When La₆AgIn (I4/mmm, No. 139) is calculated with r²SCAN, the shear modulus G is 17.1 GPa, the modulus of elasticity in tension is 44.6 GPa, the Poisson ratio is 0.30, the ρ_calc is 6.71 g/cm3, the B is 37.2 GPa and the A_U is 0.45.
We ran r²SCAN on Sr2Mn2CuAs2O2 (I-4m2) and found that its shear modulus G is 56.4 GPa, its modulus of elasticity in tension is 137 GPa, its Poisson ratio is 0.21, its ρ_calc is 5.75 g/cm3, its B is 75.5 GPa and its A_U is 0.37.
When Mg₂MnFe₂H₁₀ (P1, No. 1) is calculated with r²SCAN, the shear modulus G is 56 GPa and the modulus of elasticity in tension is 134 GPa.
When Ca₃Al₂Si₃O₁₂ garnet is calculated with r²SCAN, the shear modulus G is 109 GPa, the modulus of elasticity in tension is 269 GPa, the Poisson ratio is 0.24, the ρ_calc is 3.60 g/cm3, the B is 171 GPa and the A_U is 0.01. In experiments on it, the shear modulus is 107 GPa (cubic garnet, single crystal, resonant ultrasound spectroscopy), the Poisson's ratio is 0.234 (295 K, Voigt-Reuss-Hill average of measured elastic constants), the density is 3.53 g/cm³ (grossularite (garnet)) and the bulk modulus is 169.1 GPa (grossular).
We ran r²SCAN+U on Mn₃WO₆ (R3, No. 146) and found that its shear modulus G is 52.3 GPa, its modulus of elasticity in tension is 140 GPa, its Poisson ratio is 0.34, its ρ_calc is 6.41 g/cm3, its B is 142 GPa and its A_U is 0.56.
We ran r²SCAN+rVV10 on wurtzite CdSe (P63mc) and found that its shear modulus G is 14 GPa and its modulus of elasticity in tension is 39 GPa. Experimentally, CdSe (P63mc) has a shear modulus of 15.3 GPa and a Young's modulus of 42 GPa.
We ran r²SCAN+rVV10 on Ag₆InBr₁₂ (R3̄, No. 148) and found that its shear modulus G is 8.8 GPa, its modulus of elasticity in tension is 23.9 GPa, its Poisson ratio is 0.36, its ρ_calc is 5.46 g/cm3, its B is 26.6 GPa and its A_U is 0.89.
We ran r²SCAN on Sr₂Pd₃InGe₄ (P4̄m2, No. 115) and found that its shear modulus G is 31.3 GPa, its modulus of elasticity in tension is 83.6 GPa, its Poisson ratio is 0.33, its ρ_calc is 7.22 g/cm3, its B is 83.6 GPa and its A_U is 0.24.
When Ti3AlC4 (Pm-3m) is calculated with r²SCAN, the shear modulus G is 155 GPa and the modulus of elasticity in tension is 384 GPa.
When Ba₂Mg₃In₄Ga (P4̄m2, No. 115) is calculated with r²SCAN, the shear modulus G is 20.3 GPa, the modulus of elasticity in tension is 51.5 GPa, the Poisson ratio is 0.27, the ρ_calc is 5.09 g/cm3, the B is 36.7 GPa and the A_U is 0.24.
We ran r²SCAN on Ba₂NiPtN (P4/mmm, No. 123) and found that its shear modulus G is 31.2 GPa, its modulus of elasticity in tension is 81.7 GPa, its Poisson ratio is 0.31, its ρ_calc is 7.94 g/cm3, its B is 69.4 GPa and its A_U is 2.1.
When Cu2VO3(PO4) (Cm) is calculated with r²SCAN+U+rVV10, the shear modulus G is 35 GPa and the modulus of elasticity in tension is 94 GPa.
We ran r²SCAN on Ta₄WGa₃C (P6₃22, No. 182) and found that its shear modulus G is 132 GPa and its modulus of elasticity in tension is 331 GPa.
We ran r²SCAN on Ni₄SnAs₃ (Imm2, No. 44) and found that its shear modulus G is 56 GPa and its modulus of elasticity in tension is 150 GPa.
When Cu₈Ti₁₅WO₄₀ (P1, No. 1) is calculated with r²SCAN, the shear modulus G is 56 GPa and the modulus of elasticity in tension is 151 GPa.
We ran r²SCAN on La₃Ir₂In₃ (P6̄2m, No. 189) and found that its shear modulus G is 23.5 GPa, its modulus of elasticity in tension is 64.0 GPa, its Poisson ratio is 0.36, its ρ_calc is 9.24 g/cm3, its B is 75.5 GPa and its A_U is 0.68.